First-principles data

| crystal | space group | system | method | remark | result | lab value |
|---|---|---|---|---|---|---|
| Pd3GeSi2 | P4/mmm | - | PBEsol | - | lowest ω_opt(Γ) (< 0 if imaginary) 35.91 1/cm | - |
| monolayer InSe/NiSi2(111) | - | - | r2SCAN+rVV10 | - | unrelaxed work of separation W_sep 0.295 J m-2; monolayer–substrate separation 3.133 Å; work function Φ of the contact 4.713 eV; sheet-induced vacuum level shift -0.132 eV | - |
| LaCo2AlO5 | P1 | - | r2SCAN+U | - | magnetic moment 0.10 μB per atom | - |
| MgThI6 | P-31m | - | rVV10 | - | hole effective mass (harmonic mean over directions) 1.065 m0; isotropic shear modulus μ (Hill approximation) 6.70 GPa; polycrystalline Young's modulus (Hill) 17.23 GPa; stiffness matrix element C11 23.36 GPa; stiffness matrix element C12 6.94 GPa; stiffness matrix element C13 4.76 GPa | - |
| Ho2CCl2 | R-3m | - | the Bethe-Salpeter equation for an X-ray absorption spectrum (on r2SCAN's bands) | - | BSE absorption cross-section at the first Cl K-edge peak 0.17 Mb | - |
| Nb2O2F3 | C2/c | - | r2SCAN | - | average volume of niobium atoms by Bader partitioning 10.8 Å^3; average volume of oxygen atoms by Bader partitioning 13.2 Å^3; average volume of fluorine atoms by Bader partitioning 14.1 Å^3 | - |
| Ba3Ge2B6O16 | P-1 | at 600 K | r2SCAN | - | 50% quantile of the κL-weighted phonon frequency distribution for a 100 nm grain size 73 1/cm; 90% quantile of the κL-weighted phonon frequency distribution for a 100 nm grain size 379 1/cm | - |
| CaBi2O5 | P21/c | - | r2SCAN | - | theoretical smallest direct gap including spin–orbit coupling (SOC) 1.38 eV | - |
| delafossite InCuO2 | - | - | MACE-MPA-0 (machine-learned potential) | - | mean atomic volume 14.4 Å³/atom | volume 13.60 Å³/atom (diffraction) |
| NbNiRhPt | I-4m2 | - | r2SCAN | - | magnitude of e²qQ/h at the Ni site 19.2 MHz; Ni NQR frequency ν_NQR (highest line) 9.59 MHz; Rh-site Vzz 3.23 ×10²¹ V/m²; asymmetry parameter η of the Rh EFG tensor 0.00 | - |
| ZnBeSnSiN4 | Pc | Li on Be's site | the study of a defect (r2SCAN, against HSE06's band edges, with one trapped carrier's self-interaction removed) | - | defect formation energy at mid-gap under the most favorable growth conditions 1.32 eV | - |
| Ga4TeS3 | Cm | sheet, 1 layer | rVV10 | - | energy of cleavage 0.30 J m-2 | - |
| LaAsO3 | P21/m | - | r2SCAN | - | hydrostatic pressure coefficient of the energy gap -7.1 meV/GPa; theoretical ∂Eg/∂(ln V) 0.75 eV; theoretical hydrostatic deformation potential of the lowest direct gap (dE/d ln V) 0.73 eV; bulk modulus B 106 GPa | - |
| GdBr2F | P63/mmc | - | HSE06 | - | theoretical Eg (monolayer) 5.02 eV | - |
| Ba3As2P | P-62m | - | r2SCAN+rVV10 and r2SCAN | signs depend on the cell's orientation | d11 -1.5 pC/N | - |
| Ti6As2O | C2/m | - | r2SCAN | - | titanium 3d density of states at the Fermi energy per eV per titanium atom 0.88; arsenic 4s density of states at the Fermi energy per eV per arsenic atom 0.008; arsenic 4p density of states at the Fermi energy per eV per arsenic atom 0.051; oxygen 2p density of states at the Fermi energy per eV per oxygen atom 0.048 | - |
| ZrOsGe | P-62m | - | r2SCAN | - | wavelength of the dip in reflectivity 690 nm; reflectance at the dip minimum 43 % | - |
| ordered Hf0.5Zr0.5RhCuIn | P-4m2 | - | r2SCAN | - | maximum ρλ over the transport axes 12.8 ×10⁻¹⁶ Ω m² | - |
| Y2BiO5 | P-1 | - | r2SCAN+rVV10 | - | magnetic moment 0.00 μB per atom | - |
| Sc2Hf3TaN6 | C2/m | - | r2SCAN | - | absorption cross section per unit volume of a small sphere in water from 400 to 700 nm 62 μm²/μm³; absorption cross section per unit volume of a small sphere in water from 700 to 1350 nm 1.5 μm²/μm³ | - |
| stannite-type Cu2HgSnS4 | - | vacancy on the Sn sublattice | r2SCAN with HSE06 band edges | - | (+2/+1) CTL above the VBM 0.29 eV; (+2/+1) CTL below the CBM 0.40 eV | - |
| Mo–Ni metallic glass (72 at.% Mo and 28 at.% Ni) | - | - | r2SCAN | a learned potential made the glass | dens. 9.837 g/cc; mean coordination 12.6; average bond length 2.765 Å; formation energy relative to the pure elements 0.224 eV per atom | - |
| ordered Rb1.5K0.5InBr3 | C2/m | - | r2SCAN+rVV10 shifted to the HSE06 gap | - | direct absorption onset at α = 1 μm⁻¹ 3.81 eV; theoretical absorption threshold measured from the band-gap energy 0.17 eV; direct absorption onset at α = 10 μm⁻¹ 4.23 eV; absorption coefficient at 589 nm from direct transitions 0.00 per μm; theoretical maximum power conversion efficiency of a 0.5 μm thick solar cell from direct absorption 0.3 % | - |
| ScZnSi | P63/mmc | - | r2SCAN | - | scandium 3d density of states at the Fermi energy per eV per scandium atom 0.76; zinc 3d density of states at the Fermi energy per eV per zinc atom 0.011; silicon 3p density of states at the Fermi energy per eV per silicon atom 0.13 | - |